Simulation summary

* Dy2SnS5 (No. 55): r²SCAN heat capacity at constant volume (50 K) 48.8 J/(mol K), heat capacity at constant volume (100 K) 110.4 J/(mol K), heat capacity at constant volume (200 K) 166.4 J/(mol K), heat capacity at constant volume (298 K) 183.2 J/(mol K), heat capacity at constant volume (600 K) 195.2 J/(mol K), heat capacity at constant volume (1000 K) 197.6 J/(mol K)
* Cs2KCuF6 double perovskite: r²SCAN heat capacity at constant volume (50 K) 76 J/(mol K), heat capacity at constant volume (100 K) 140 J/(mol K), heat capacity at constant volume (200 K) 200 J/(mol K), heat capacity at constant volume (298 K) 223 J/(mol K), heat capacity at constant volume (600 K) 242 J/(mol K), heat capacity at constant volume (1000 K) 247 J/(mol K)
* MgSnN2 (I-42d): r²SCAN heat capacity at constant volume (50 K) 9.2 J/(mol K), heat capacity at constant volume (100 K) 26.4 J/(mol K), heat capacity at constant volume (200 K) 54.8 J/(mol K), heat capacity at constant volume (298 K) 72.8 J/(mol K), heat capacity at constant volume (600 K) 91.2 J/(mol K), heat capacity at constant volume (1000 K) 96.4 J/(mol K)
* ErRhSn (No. 189): r²SCAN heat capacity at constant volume (50 K) 33.3 J/(mol K), heat capacity at constant volume (100 K) 58.8 J/(mol K), heat capacity at constant volume (200 K) 70.2 J/(mol K), heat capacity at constant volume (298 K) 72.6 J/(mol K), heat capacity at constant volume (600 K) 74.4 J/(mol K), heat capacity at constant volume (1000 K) 74.7 J/(mol K)
* SrAl4S7 (No. 31): r²SCAN heat capacity at constant volume (50 K) 62 J/(mol K), heat capacity at constant volume (100 K) 133 J/(mol K), heat capacity at constant volume (200 K) 217 J/(mol K), heat capacity at constant volume (298 K) 254 J/(mol K), heat capacity at constant volume (600 K) 287 J/(mol K), heat capacity at constant volume (1000 K) 294 J/(mol K)
* Sc2S3 (No. 12): r²SCAN heat capacity at constant volume (50 K) 17.0 J/(mol K), heat capacity at constant volume (100 K) 57.0 J/(mol K), heat capacity at constant volume (200 K) 98.5 J/(mol K), heat capacity at constant volume (298 K) 111.5 J/(mol K), heat capacity at constant volume (600 K) 121.5 J/(mol K), heat capacity at constant volume (1000 K) 123.5 J/(mol K)
* Co3Pt5 (No. 65): r²SCAN heat capacity at constant volume (50 K) 65.6 J/(mol K), heat capacity at constant volume (100 K) 140.0 J/(mol K), heat capacity at constant volume (200 K) 180.8 J/(mol K), heat capacity at constant volume (298 K) 191.2 J/(mol K), heat capacity at constant volume (600 K) 197.6 J/(mol K), heat capacity at constant volume (1000 K) 198.4 J/(mol K)
* Ba2CaTeO6 (No. 225): r²SCAN heat capacity at constant volume (50 K) 49 J/(mol K), heat capacity at constant volume (100 K) 103 J/(mol K), heat capacity at constant volume (200 K) 167 J/(mol K), heat capacity at constant volume (298 K) 200 J/(mol K), heat capacity at constant volume (600 K) 234 J/(mol K), heat capacity at constant volume (1000 K) 244 J/(mol K)
* NaErCl4 (No. 13): r2SCAN+rVV10 heat capacity at constant volume (50 K) 55.8 J/(mol K), heat capacity at constant volume (100 K) 101.4 J/(mol K), heat capacity at constant volume (200 K) 133.2 J/(mol K), heat capacity at constant volume (298 K) 141.6 J/(mol K), heat capacity at constant volume (600 K) 147.6 J/(mol K), heat capacity at constant volume (1000 K) 148.8 J/(mol K)
* MgCuAs (No. 129): r²SCAN heat capacity at constant volume (50 K) 23.7 J/(mol K), heat capacity at constant volume (100 K) 49.8 J/(mol K), heat capacity at constant volume (200 K) 66.6 J/(mol K), heat capacity at constant volume (298 K) 70.8 J/(mol K), heat capacity at constant volume (600 K) 73.8 J/(mol K), heat capacity at constant volume (1000 K) 74.4 J/(mol K)
* CsSH (No. 87): r2SCAN+rVV10 heat capacity at constant volume (50 K) 30.6 J/(mol K), heat capacity at constant volume (100 K) 43.8 J/(mol K), heat capacity at constant volume (200 K) 54.0 J/(mol K), heat capacity at constant volume (298 K) 59.4 J/(mol K), heat capacity at constant volume (600 K) 65.1 J/(mol K), heat capacity at constant volume (1000 K) 68.7 J/(mol K)
* Rb2PtH6 (No. 225): r²SCAN heat capacity at constant volume (50 K) 54.0 J/(mol K), heat capacity at constant volume (100 K) 72.0 J/(mol K), heat capacity at constant volume (200 K) 94.5 J/(mol K), heat capacity at constant volume (298 K) 116.1 J/(mol K), heat capacity at constant volume (600 K) 162.9 J/(mol K), heat capacity at constant volume (1000 K) 192.6 J/(mol K)
* Ca5MgS6 (No. 12): r²SCAN heat capacity at constant volume (50 K) 48 J/(mol K), heat capacity at constant volume (100 K) 157 J/(mol K), heat capacity at constant volume (200 K) 250 J/(mol K), heat capacity at constant volume (298 K) 275 J/(mol K), heat capacity at constant volume (600 K) 293 J/(mol K), heat capacity at constant volume (1000 K) 298 J/(mol K)
* ZnAl2S4 (No. 82): r²SCAN heat capacity at constant volume (50 K) 29.4 J/(mol K), heat capacity at constant volume (100 K) 72.8 J/(mol K), heat capacity at constant volume (200 K) 126.0 J/(mol K), heat capacity at constant volume (298 K) 148.4 J/(mol K), heat capacity at constant volume (600 K) 167.3 J/(mol K), heat capacity at constant volume (1000 K) 172.2 J/(mol K)
* quartz-type GaAsO4: r²SCAN heat capacity at constant volume (50 K) 21.6 J/(mol K), heat capacity at constant volume (100 K) 48.0 J/(mol K), heat capacity at constant volume (200 K) 84.0 J/(mol K), heat capacity at constant volume (298 K) 105.6 J/(mol K), heat capacity at constant volume (600 K) 133.8 J/(mol K), heat capacity at constant volume (1000 K) 143.4 J/(mol K) [experiment: heat capacity 118.26 J/(mol K) (298 K)]
* GeSe2 (Fdd2): r2SCAN+rVV10 heat capacity at constant volume (50 K) 29.1 J/(mol K), heat capacity at constant volume (100 K) 48.6 J/(mol K), heat capacity at constant volume (200 K) 65.1 J/(mol K), heat capacity at constant volume (298 K) 70.2 J/(mol K), heat capacity at constant volume (600 K) 73.5 J/(mol K), heat capacity at constant volume (1000 K) 74.4 J/(mol K) [experiment: GeSe2 (phase not stated): heat capacity 71.7 J/(mol K) (298.15 K, adiabatic calorimetry)]
* CaPtIrO6 (P-31c): r²SCAN heat capacity at constant volume (50 K) 25.2 J/(mol K), heat capacity at constant volume (100 K) 65.7 J/(mol K), heat capacity at constant volume (200 K) 128.7 J/(mol K), heat capacity at constant volume (298 K) 166.5 J/(mol K), heat capacity at constant volume (600 K) 207.0 J/(mol K), heat capacity at constant volume (1000 K) 217.8 J/(mol K)
* CrNbN (No. 129): r²SCAN heat capacity at constant volume (50 K) 5.7 J/(mol K), heat capacity at constant volume (100 K) 24.3 J/(mol K), heat capacity at constant volume (200 K) 47.7 J/(mol K), heat capacity at constant volume (298 K) 59.1 J/(mol K), heat capacity at constant volume (600 K) 70.2 J/(mol K), heat capacity at constant volume (1000 K) 72.9 J/(mol K)
* CaHPO3·H2O (No. 14): r2SCAN+rVV10 heat capacity at constant volume (50 K) 18.9 J/(mol K), heat capacity at constant volume (100 K) 54.0 J/(mol K), heat capacity at constant volume (200 K) 97.2 J/(mol K), heat capacity at constant volume (298 K) 124.2 J/(mol K), heat capacity at constant volume (600 K) 168.3 J/(mol K), heat capacity at constant volume (1000 K) 191.7 J/(mol K)
* 6H-ZnSe: r²SCAN heat capacity at constant volume (50 K) 16.4 J/(mol K), heat capacity at constant volume (100 K) 33.2 J/(mol K), heat capacity at constant volume (200 K) 44.4 J/(mol K), heat capacity at constant volume (298 K) 47.4 J/(mol K), heat capacity at constant volume (600 K) 49.2 J/(mol K), heat capacity at constant volume (1000 K) 49.6 J/(mol K) [experiment: ZnSe (sphalerite, F-43m): heat capacity 49 J/(mol K)]
* monoclinic AlNbO4: r²SCAN heat capacity at constant volume (50 K) 7.2 J/(mol K), heat capacity at constant volume (100 K) 31.8 J/(mol K), heat capacity at constant volume (200 K) 77.4 J/(mol K), heat capacity at constant volume (298 K) 104.4 J/(mol K), heat capacity at constant volume (600 K) 134.4 J/(mol K), heat capacity at constant volume (1000 K) 144.0 J/(mol K) [experiment: heat capacity 98.88 J/(mol K) (polycrystal, 273 K, DSC)]
* K2AsH (No. 63): r2SCAN+rVV10 heat capacity at constant volume (50 K) 41.2 J/(mol K), heat capacity at constant volume (100 K) 65.2 J/(mol K), heat capacity at constant volume (200 K) 80.4 J/(mol K), heat capacity at constant volume (298 K) 85.6 J/(mol K), heat capacity at constant volume (600 K) 91.6 J/(mol K), heat capacity at constant volume (1000 K) 95.2 J/(mol K)
* BaHfS3 (Pnma): r²SCAN heat capacity at constant volume (50 K) 43.0 J/(mol K), heat capacity at constant volume (100 K) 80.0 J/(mol K), heat capacity at constant volume (200 K) 108.0 J/(mol K), heat capacity at constant volume (298 K) 116.5 J/(mol K), heat capacity at constant volume (600 K) 122.5 J/(mol K), heat capacity at constant volume (1000 K) 124.0 J/(mol K) [experiment: heat capacity 122.3 J/(mol K) (powder, 298.15 K, low-temperature calorimetry)]
* Tm6UO12 (R-3): r²SCAN heat capacity at constant volume (50 K) 74 J/(mol K), heat capacity at constant volume (100 K) 173 J/(mol K), heat capacity at constant volume (200 K) 310 J/(mol K), heat capacity at constant volume (298 K) 378 J/(mol K), heat capacity at constant volume (600 K) 445 J/(mol K), heat capacity at constant volume (1000 K) 464 J/(mol K)